Computed values

Task: estimate the r2SCAN+rVV10 result for C9H11CuNO3 (P-1).
Answer: formation energy -0.3 eV/atom

Q: What does r2SCAN meta-GGA give for tetragonal Cs$_{2}$TlCd$_{2}$F$_{7}$ (I4/mmm)?
A: The formation energy is -2.6 eV/atom.

Q: What does r2SCAN meta-GGA give for hexagonal Hf$_{2}$Fe$_{3}$Ir (P6$_{3}$/mmc)?
A: The formation energy is -0.5 eV/atom.

Task: estimate the r2SCAN meta-GGA result for cubic InGa$_{4}$Bi (F$\bar{4}$3m).
Answer: formation energy 0.2 eV/atom

Task: estimate the r2SCAN meta-GGA result for monoclinic Ba$_{2}$PdAs (P2$_{1}$/m).
Answer: formation energy -0.9 eV/atom

Task: estimate the r2SCAN+rVV10 result for trigonal Cs$_{3}$BaSr$_{2}$Br$_{9}$ (P$\bar{3}$m1).
Answer: formation energy -2.2 eV/atom

Task: estimate the DFT-LDA result for ScLuH2Br4 (P-6m2) (1 + 1 superlattice) (remark: doubtful: it includes the strain energy of another functional's geometry).
Answer: formation energy -1.7 eV/atom

Task: estimate the r2SCAN meta-GGA result for orthorhombic Pt$_{3}$Pb$_{2}$Se$_{2}$ (Cmcm).
Answer: formation energy -0.4 eV/atom

Task: estimate the vdW-DF-cx result for tetragonal YFe$_{2}$SiP (I4mm) (remark: doubtful: it includes the strain energy of another functional's geometry).
Answer: formation energy -1.0 eV/atom

Task: estimate the r2SCAN meta-GGA result for tetragonal Ba$_{2}$Au$_{7}$Al (P$\bar{4}$m2).
Answer: formation energy -0.5 eV/atom

Q: What does r2SCAN+rVV10 give for ZnSb2O4 (P21/c)?
A: The formation energy is -1.5 eV/atom.

Q: What does DFT-LDA give for tetragonal Na$_{2}$HgSiSe$_{4}$ (I$\bar{4}$2m)?
A: The formation energy is -0.6 eV/atom.

Q: What does SevenNet-l3i5 (machine-learned potential) give for hexagonal UIrAl (P$\bar{6}$2m)?
A: The formation energy is -0.7 eV/atom.

Q: What does HSE06 hybrid DFT give for orthorhombic CdZnSe$_{2}$ (Pmn2$_{1}$)?
A: The formation energy is -0.8 eV/atom.

Q: What does r2SCANh give for tetragonal PbZrO$_{4}$ (I4$_{1}$/a)?
A: The formation energy is -2.3 eV/atom.

Q: What does r2SCAN meta-GGA give for RaLa2CoS5 (I4/mcm)?
A: The formation energy is -2.1 eV/atom.

Task: estimate the r2SCAN meta-GGA result for orthorhombic MgZnO$_{2}$ (Pmc2$_{1}$).
Answer: formation energy -2.3 eV/atom

Q: What does r2SCAN meta-GGA give for tetragonal FePt$_{2}$Ag (P4/mmm)?
A: The formation energy is -0.2 eV/atom.

Task: estimate the r2SCAN meta-GGA result for tetragonal Ca$_{2}$Au$_{7}$Ga (P$\bar{4}$m2).
Answer: formation energy -0.5 eV/atom

Task: estimate the r2SCAN meta-GGA result for tetragonal Ti$_{5}$Mn$_{4}$Ir (P4/mmm).
Answer: formation energy -0.3 eV/atom

Task: estimate the r2SCAN meta-GGA result for hexagonal Zr$_{5}$SiBi$_{3}$ (P6$_{3}$/mcm).
Answer: formation energy -0.6 eV/atom

Task: estimate the r2SCAN meta-GGA result for hexagonal Ta$_{4}$GeSiC$_{2}$ (P$\bar{6}$m2).
Answer: formation energy -0.6 eV/atom

In the lab, CuAl2O4 (Fd-3m) shows a formation enthalpy of -1824 kJ/mol (powder, DSC of the reaction with CO).
Q: What does r2SCAN+U give for tetragonal CuAl$_{2}$O$_{4}$ (I4$_{1}$/amd)?
A: The formation energy is -2.6 eV/atom.

Q: What does rVV10 give for tetragonal EuVO$_{4}$ (I4$_{1}$/amd)?
A: The formation energy is -2.9 eV/atom.